Calculated properties

| formula | symmetry | system | theory | result | experimental value |
|---|---|---|---|---|---|
| rhombohedral bismuth ferrite | - | under uniaxial strain of -0.5% in the [0001] direction | TM | max. atomic spin moment m_s 3.761 μB; E(ε) − E(0) 0.191 meV/atom; uniaxial stress (+ tensile, − compressive) -0.685 GPa | BiFeO3 (R3c): ordered moment = 3.9 μB (for Fe, give or take 0.2, including the spin that spreads onto neighbouring oxygen, at 5 K, by inelastic neutron scattering, on a single crystal) |
| ScCuAl | Imma | - | r2SCAN | heat of formation -0.5 eV atom⁻¹ | - |
| Sc3Mg2Zr | P4/mmm | - | r2SCAN | volume 24 Å³ per atom | - |
| CsAl2TaO6 | I41/a | - | HSE06, of the electrons alone, at long wavelengths | index of refraction 1.561; refractive index anisotropy (Δn) 0.009 | - |
| NaClF2 | R-3m | - | r2SCAN shifted to the HSE06 gap | threshold energy for direct absorption of 1 per micrometer 5.45 eV; calculated absorption onset relative to the band gap 1.26 eV; threshold energy for direct absorption of 10 per micrometer 6.83 eV; direct absorption coefficient at 589 nm 0.00 per μm; ideal solar cell efficiency for a 0.5 μm thick absorber with direct absorption only 0.0 % | - |
| Mg2Ir5AlSi2 | P4/mbm | - | r2SCAN | partial DOS of Ir 5d states at E_F per eV and Ir atom 0.38; partial DOS of Al 3p states at E_F per eV and Al atom 0.19; partial DOS of Si 3p states at E_F per eV and Si atom 0.11 | - |
| CsGeB3O7 | Pna21 | - | PBE+D3 | heat of formation -2.3 eV atom⁻¹ | - |
| Tl3Cu2SnBr9 | P-3m1 | 119Sn Mössbauer spectrum | r2SCAN+rVV10 | Sn Mössbauer isomer shift with respect to CaSnO3 or SnO2 2.36 mm/s; QS(Sn) 0.02 mm/s; zz component of the Sn electric-field-gradient tensor in its principal axis system -0.196 ×10²¹ V/m²; EFG asymmetry parameter η at the Sn site 0.00 | - |